{"formula": "Gd2SiI2", "sg": "P-3m1", "xc": "r2SCAN+rVV10", "field gradient Vzz (Gd) [×10²¹ V/m²]": 0.132, "field gradient's asymmetry (Gd)": 0.70, "quadrupole coupling size (Gd) [MHz]": 4.05, "highest NQR line (Gd) [MHz]": 2.18, "field gradient Vzz (Si) [×10²¹ V/m²]": -0.093, "field gradient's asymmetry (Si)": 0.28}
{"formula": "(100) L12 Ag3In surface", "case": "outermost layer AgIn, subsurface 2 Ag", "xc": "r²SCAN", "work function [eV]": 4.24}
{"formula": "SrPd4B", "sg": "Pnma", "xc": "r²SCAN", "quadrupole coupling size (B) [MHz]": 0.641, "highest NQR line (B) [MHz]": 0.339}
{"formula": "KCoMoCl6 (potassium cobalt molybdenum chloride)", "sg": "C2, no. 5", "xc": "r2SCAN+U+rVV10", "energy above hull [meV/atom]": 13, "density [g/cm³]": 2.83}
{"formula": "Mn2Ge (manganese germanide)", "sg": "P6_3/mmc, no. 194", "case": "single titanium impurity atom", "xc": "r²SCAN", "remark": "it replaces Mn", "heat of solution at saturation [eV]": 0.40, "change of volume [Å³ per solute atom]": 0.8, "solute moment [μB]": 0.6}
{"formula": "Pnma Sb2S3(100) on P-4m2 AlInP2(100) [zincblende (110)], fit 4", "xc": "r2SCAN+rVV10", "work of separation [J/m²]": 0.517, "shortest distance across [Å]": 2.31, "interface dipole [eV]": -0.426}
{"formula": "C7H8KNO3", "sg": "P2_1/c, no. 14", "xc": "r2SCAN+rVV10", "gap slope with pressure [meV/GPa]": -67.8, "calculated gap slope with log volume [eV]": 1.11, "calculated least direct gap slope with log volume [eV]": 1.59, "hydrostatic bulk modulus [GPa]": 16.4}
{"formula": "CsPdCl3 (cesium palladium chloride)", "sg": "Ibam, no. 72", "xc": "r2SCAN + spin-orbit coupling", "remark": "The undoped crystal's own electrons and holes change the coefficient by 10 μV/K or more up to 10¹⁸ per cm³ at 900 K, and the second set's often at heavier doping and lower temperature too. Those values hang on the gap, and on giving electrons and holes the same relaxation time. r2SCAN usually makes a gap too narrow. HSE06 gives these bands a gap of 3.05 eV; The holes are so heavy that they may hop rather than move in bands, which the calculation assumes", "undoped Seebeck coefficient with scattering by density of states (900 K) [μV/K]": -780}
{"formula": "ZnTe (zinc telluride)", "sg": "P6_422, no. 181", "case": "(11-20) in-plane biaxial strain of -3.6%", "xc": "GGA-PBEsol", "volume [Å³/atom]": 24.1, "lab value": "unstrained ZnTe (F-43m): volume 28.22 Å³/atom (diffraction)"}
{"formula": "ML TiS3 in contact with HfN(100)", "xc": "r2SCAN+rVV10", "remark": "the sheet didn't stay whole", "unrelaxed work of separation [J/m²]": 4.287, "spacing [Å]": 2.519, "work function of the contact [eV]": 2.235, "change of vacuum level on adding the sheet [eV]": 2.702}
{"formula": "CaNi5B2 (calcium nickel boride)", "sg": "Immm, no. 71", "xc": "r²SCAN", "shear modulus [GPa]": 81, "Young's modulus [GPa]": 208}
{"formula": "Rb2AgNbS4 (rubidium silver niobium sulfide)", "sg": "Fddd, no. 70", "case": "(010) slab, outermost layer 2 S, subsurface Rb2AgNb, from the bulk band edges", "xc": "HSE", "surface electron affinity [eV]": 2.89}